Formula & Symmetry & System & Functional & Result & observed \\
\hline
lanthanum orthoborate & #63 & - & r2SCAN shifted to the HSE06 gap & refractive index at 589 nm (along a) 1.83; refractive index at 589 nm (along b) 1.83; refractive index at 589 nm (along c) 1.84 & LaBO3 (Pnma): refractive index 1.856 (at 589 nm, middle principal value), refractive index 1.8 (powder, at 589 nm, least principal value, grain immersion in white light) \\
YMgCo₂Ni₂ & #44 & - & r2SCAN with spin–orbit coupling & orbital moments (spins along a, Co) 0.084 μB; orbital moments (spins along a, Ni) 0.037 μB; orbital moments (spins along c, Co) 0.069 μB; orbital moments (spins along c, Ni) 0.022 μB & - \\
LuScO₂ & #166 & compare: mixture & LDA & volume in LDA 15.09 Å³ per atom; formation energy in LDA -3.202 eV per atom & - \\
BiSnIrO6 & P-31c & - & r2SCAN & states at the Fermi level per eV per atom of its element (Bi 6s) 0.031; states at the Fermi level per eV per atom of its element (Bi 6p) 0.071; states at the Fermi level per eV per atom of its element (Sn 5s) 0.050; states at the Fermi level per eV per atom of its element (Sn 5p) 0.026; states at the Fermi level per eV per atom of its element (Ir 5d) 1.60; states at the Fermi level per eV per atom of its element (O 2p) 0.20 & - \\